According to DFT (r2SCAN), MgZnGaAl2 [No. 107] has a cell volume per atom of 18.0 Å3/atom.
In the lab, Ca2SiO4 (P21/c) shows a volume of 12.38 Å³/atom (diffraction). At the DFT (r2SCAN) level, Ca2SiO4 [P21/c] shows a cell volume per atom of 13.5 Å3/atom.